DFT results

PbAg₂CaCl₈ (No. 10) was studied in r²SCAN+rVV10, where its net magnetic moment equals 0.0 μB/atom.
Within r²SCAN+U, Ni₇Ba₆F₂₆ (No. 71) is found to have an other spins edge below the valence band top of 0.15 eV and an other spins edge above the conduction band bottom of 0.16 eV.
Mn3O4F2 (Cm) was studied in r²SCAN+U, where its nearest neighbours (Mn–O) equals 1.78 Å and its nearest neighbours (Mn–F) equals 1.91 Å.
Within r²SCAN+rVV10, CaSr₂Te₃ (No. 164) is found to have a mean phonon frequency (Sr) of 109 cm-1, a mean phonon frequency (Ca) of 153 cm-1 and a mean phonon frequency (Te) of 91 cm-1.
Rh₂TaTe₆ (No. 12) was studied in r²SCAN+rVV10, where its interband ε2 (0.5 eV) equals 56, its interband ε2 (0.75 eV) equals 37, its interband ε2 (1 eV) equals 26, its interband ε2 (1.25 eV) equals 22, its interband ε2 (1.5 eV) equals 19 and its interband ε2 (2 eV) equals 17.
Within r²SCAN+rVV10, KCsS (No. 216) is found to have a formation energy of -1.1 eV/atom.
UCeO₅ (No. 15) was studied in r²SCAN, where its field gradient Vzz (Ce) equals -11.3 ×10²¹ V/m², its field gradient's asymmetry (Ce) equals 0.79, its field gradient Vzz (U) equals -49.0 ×10²¹ V/m² and its field gradient's asymmetry (U) equals 0.71.
Within HSE06, C8H10BN (P21) is found to have a calculated band gap of 2.1 eV.
Within MGGAC, Ga₂Te₅ (No. 87) (+2.4% (001) biaxial strain) is found to have a calculated band gap of 1.9 eV. As measured, Ga2Te5 (I4/m) has a smallest direct gap of 1.36 eV (film, optical absorption corrected for scattering).
Within r²SCAN, at 300 K with vibrations, CaIrSi3 (I4mm) is found to have a volume at 300 K with vibrations by r2SCAN of 17.50 Å³ per atom.
C₁₂H₁₆N₂O (No. 2) was studied in r²SCAN+rVV10, where its hole mass (at 18° from [110]) equals 4.5 m_e, its hole mass (at 32° from the normal to the bc plane) equals 10 m_e and its hole mass (at 16° from [01−1]) equals 33 m_e.
Within r²SCAN, Mg2Au4Zn (C2/m) is found to have a quadrupole coupling size (Zn) of 5.39 MHz and a highest NQR line (Zn) of 1.44 MHz.
NbInEu₂O₆ (No. 14) was studied in r²SCAN, where its site moments (Eu) equals 6.62 μB and its site moments (Nb) equals 0.15 μB.
CaGeO₃(112̄0) (No. 148) (10.3 Å thick) was studied in PBEsol, where its surface electron affinity equals 3.1 eV.
AlY₂Se (No. 63) was studied in r²SCAN, where its states at the Fermi level per eV per atom of its element (Y 4d) equals 0.62, its states at the Fermi level per eV per atom of its element (Al 3p) equals 0.30 and its states at the Fermi level per eV per atom of its element (Se 4p) equals 0.049.
GaIr₄Nb₃ (No. 123) was studied in r²SCAN, where its permittivity at 633 nm (ε1) equals 14 and its permittivity at 633 nm (ε2) equals 24.